First-principles data

Compound	Space group	Case	measured	Method	Remark	Result
rock salt NaI	-	-	band gap 5.9 eV (rock salt, mostly low-temperature values)	DFT-r2SCAN	-	calculated least direct gap 4.45 eV
FeNbI<sub>6</sub>	#1	-	-	r2SCAN+U+rVV10	the magnetic order is undecided	largest atomic moment 3.59 μB; magnetisation 0.00 T; lead of parallel spins over the best other order -1 meV per magnetic atom
Zr<sub>2</sub>Sn<sub>2</sub>S<sub>7</sub>Se	#8	As atom occupying a S lattice site (site 5 of 5), 1 out of 14	-	DFT-PBE	-	lattice constant a 13.32 Å; lattice constant b 7.615 Å; lattice constant c 7.310 Å; mean distance from the doped site to its 3 nearest neighbours 2.794 Å; change in volume per atom 2.704 %
Li<sub>2</sub>SrTa<sub>2</sub>O<sub>7</sub>	#139	-	-	DFT-HSE06	-	formation energy -2.9 eV/atom
Cs<sub>2</sub>PbSe<sub>2</sub>	#6	-	-	r2SCAN with spin-orbit coupling	-	spin splitting at the valence edge in r2SCAN 17 meV; Rashba coefficient of the valence edge in r2SCAN 0.29 eV Å; share of the valence edge's spins on one axis in r2SCAN 96 %; spin splitting at the conduction edge in r2SCAN 88 meV; Rashba coefficient of the conduction edge in r2SCAN 1.07 eV Å
Ti<sub>4</sub>MoAl<sub>3</sub>	#139	-	-	DFT-r2SCAN	-	density 4.80 g/cm³; energy above competing phases 15 meV/atom; cohesive energy 4.78 eV/atom; states at Fermi level 0.72 per eV per atom
RuO<sub>2</sub>	#136	ε_[001] = +0.5%, uniaxial	RuO2 (P42/mnm): plasma energy 3.16 eV (in the basal plane, for light polarised along a, at 10 K and at room temperature, from optical reflectivity, on a single crystal); unstrained RuO2 (P42/mnm): plasma energy 5.22 eV (Drude term of Drude-Lorentz fit, bulk)	DFT-PBEsol	-	density of states within about 0.2 eV of the Fermi level 0.559 states/eV per atom; Drude plasma energy (mean over directions) 3.603 eV; Drude plasma energy (in the basal plane) 3.590 eV; Drude plasma energy (along c) 3.629 eV; resistivity times mean free path, ρλ (mean over directions) 11.86 10⁻¹⁶ Ω m²; resistivity times mean free path, ρλ (in the basal plane) 12.28 10⁻¹⁶ Ω m²
WC-type MoC	-	-	MoC (phase not stated): Debye temperature 620 K	DFT-PBEsol	-	elastic Debye temperature 821.0 K
CsBa<sub>2</sub>SnS<sub>4</sub>Cl	#140	-	CsBa2SnS4Cl (P21/c): volume 30.44 Å³/atom (153 K, diffraction)	r2SCAN+rVV10	-	volume 30 Å³/atom
ScTeBr	#59	-	-	r2SCAN+rVV10	-	density 4.61 g/cm³; energy above competing phases 23 meV/atom; cohesive energy 4.38 eV/atom
PbHg<sub>2</sub>S<sub>3</sub>	#5	-	-	HSE06+D3	-	calculated least direct gap 2.51 eV; density 8.03 g/cm³; energy above competing phases 22 meV/atom
ZrVS<sub>2</sub>Se<sub>2</sub>	#6	nanosheet, 1 ML	-	PBE+D3(BJ)	-	cleavage energy 0.5 J/m2
Na<sub>4</sub>SiS<sub>4</sub>	#114	-	-	r2SCAN+rVV10	-	bulk modulus 29 GPa
CaPb<sub>2</sub>F<sub>6</sub>	#164	-	-	DFT-r2SCAN	-	electronic permittivity 2.87; lowest optical vibration 47 cm⁻¹; top vibration frequency 437 cm⁻¹
NaBi	#123	-	-	DFT-r2SCAN	-	least plasma energy over polarisations 3.24 eV; share of sunlight that a flat surface absorbs 26 %; plasmonic quality −ε1/ε2 at 1550 nm 7.14; reflectance at 1550 nm 94 %; contrast of the reflectance between polarisations at 1550 nm 11 points; ratio of the second-greatest to the greatest of the three principal plasma energies 1
LaAgNb<sub>2</sub>O<sub>7</sub>	#119	-	-	DFT-r2SCAN	-	density 5.58 g/cm³; energy above competing phases 55 meV/atom; cohesive energy 6.34 eV/atom
K2LiAlSb2	Ibam	-	-	DFT-PBE	-	volume 31 Å³/atom
UNi2	Fd-3m	-	UNi2 (C14, P63/mmc): density 13.46 g/cm³	DFT-r2SCAN	-	density 13.67 g/cm³; energy above competing phases 55 meV/atom; cohesive energy 5.13 eV/atom; states at Fermi level 0.74 per eV per atom
Li7Rh7B4	Cmmm	-	-	DFT-r2SCAN	-	magnetic moment 0.0 μB/atom
KBaNbO<sub>4</sub>	#129	-	-	DFT-r2SCAN	-	magnetic moment 0.0 μB/atom
TlGaSn<sub>2</sub>Se<sub>6</sub>	#1	-	-	r2SCAN+rVV10	-	Debye mean of the sound speeds 1.43 km/s; highest sound speed in any direction 2.99 km/s; lowest sound speed in any direction 0.80 km/s; acoustic impedance of a polycrystal 14.1 MRayl; least lattice thermal conductivity at 300 K by Cahill's model 0.30 W/(m K)
FeTaTe<sub>3</sub>	#11	-	-	r2SCAN+rVV10	-	density 7.69 g/cm³; energy above competing phases -9 meV/atom; cohesive energy 4.46 eV/atom
Cs<sub>2</sub>TlInCl<sub>6</sub>	#225	-	-	r2SCAN+rVV10	-	calculated band gap 2.8 eV
Cu<sub>3</sub>AgBr<sub>4</sub>	#221	-	-	PET-OMAD-S (machine-learned potential)	-	formation energy -0.2 eV/atom
Al/Ge co-doped 4H-SiC (N_Al = 10^20.5 cm⁻³, N_Ge = 10^19.8 cm⁻³, T<sub>growth</sub> = 2075 °C, anion share = 0.9)	-	-	-	VASP (PBEsol with hybrid band edges)	in holes, at the solubility limit	log10 of the doping limit per cm³ 17.83
Sc<sub>3</sub>SbN	#221	-	-	DFT-r2SCAN	-	calculated band gap 0.0 eV
Ni<sub>3</sub>N	#182	-	-	DFT-PBE	-	density of states within about 0.2 eV of the Fermi level 0.561 states/eV per atom
NaPd	Fd-3m	-	-	DFT (LDA)	doubtful	density of states within about 0.2 eV of the Fermi level 0.345 states/eV per atom
MoAlB	Cmcm	-	density 6.373 g/cm³	DFT-PBE	-	density 6.02 g/cm³; energy above competing phases 393 meV/atom; cohesive energy 5.39 eV/atom; states at Fermi level 0.29 per eV per atom
TiReTc	#156	-	-	DFT-r2SCAN	-	magnetic moment 0.0 μB/atom
ZrNCl	#166	nanosheet, 1 ML	-	PET-OMAD-S+D3(BJ) (machine-learned potential)	-	cleavage energy 0.4 J/m2
Cs<sub>2</sub>NaAlP<sub>2</sub>	#72	-	-	DFT-HSE06	-	calculated least direct gap 2.51 eV